At the DFT-r2SCAN level, the rhombohedral ZnCr3(SO4)6(01-12) surface (space group R3) (terminated by O over a half layer of O and O) shows a work function of 8.05 eV.
At the MS1 level, the trigonal CoAu2CuSn4(11-20) surface (space group P3m1) (10.3 Å film) shows a work function of 4.49 eV.
At the DFT-r2SCAN level, the cubic Sr11In7(111) surface (space group Fm-3m) (terminated by Sr over In) shows a work function of 2.93 eV.
At the r2SCAN+D3(BJ) level, the orthorhombic TaRhSi(100) surface (space group Pnma) (9.5 Å film) shows a work function of 4.78 eV.
At the DFT-r2SCAN level, the B2 NiAl(110) surface (no spin) shows a work function of 4.84 eV. When it is measured, the work function is 4.81 eV (CsCl structure (B2), (110) face, photoemission low-energy cutoff).
At the DFT-r2SCAN level, the tetragonal Ba3AlO5(110) surface (space group I4/mcm) (terminated by Ba over Ba2O2) shows a work function of 2.51 eV.
According to DFT-r2SCAN, the tetragonal Ti3Mn2Cu(001) surface (space group P4/mmm) (terminated by Cu over Ti) has a work function of 4.33 eV.
At the DFT-r2SCAN level, the orthorhombic LaRh3Si2(110) surface (space group Imma) (terminated by Rh over La) shows a work function of 3.07 eV.
According to HISS, the monoclinic Ba3In4Ge2(010) surface (space group C2/m) (4.8 Å film) has a work function of 2.64 eV.
At the DFT-r2SCAN level, the tetragonal W4Si(310) surface (space group I4/m) shows a work function of 4.77 eV.
At the DFT-r2SCAN level, the orthorhombic Ti5Si2P2(110) surface (space group Cmce) (terminated by a half layer of TiP over Si) shows a work function of 4.26 eV.
At the DFT-r2SCAN level, the hexagonal Cu3Si(11-20) surface (space group P63/mmc) shows a work function of 4.66 eV.
According to DFT-r2SCAN, the (10-10) surface of Y3P2Se (space group P-3m1) (ending in Y (out of YP) over P (out of YP) and YSe) has a work function of 2.94 eV.
At the DFT-r2SCAN level, the orthorhombic Nb5Ni2B5(010) surface (space group Cmcm) (no spin) shows a work function of 4.26 eV.
At the DFT-r2SCAN level, the pyrite-type RuO2(111) surface shows a work function of 5.67 eV. As measured, RuO2 (P42/mnm) has a work function of 5.1 eV.
According to DFT-r2SCAN, the tetragonal Mn2CuGa(101) surface (space group I4/mmm) has a work function of 3.93 eV.